| Crystal | Symmetry | Method | Result | experiment |
|---|---|---|---|---|
| BaAl₂Ge₂O₈ | P-3, no. 147 | PBEsol | volume 15.6 Å³ per atom | BaAl2Ge2O8 (C2/c): volume 15.11 Å³/atom (diffraction) |
| CsK₂ZrCl₈ | P2/m, no. 10 | r²SCAN+rVV10 | quadrupole coupling size (K) 1.89 MHz; highest NQR line (K) 0.992 MHz; field gradient Vzz (Zr) 2.02 ×10²¹ V/m²; field gradient's asymmetry (Zr) 0.46; quadrupole coupling size (Zr) 8.61 MHz; highest NQR line (Zr) 2.48 MHz | - |
| GaAl2P2Sb | Imm2 | PBEsol | lowest optical phonon at the zone centre (negative if imaginary) 67.54 cm⁻¹ | - |
| PbAcCu₂F₈ | I-4, no. 82 | r²SCAN+U | formation energy -2.76 eV per atom | - |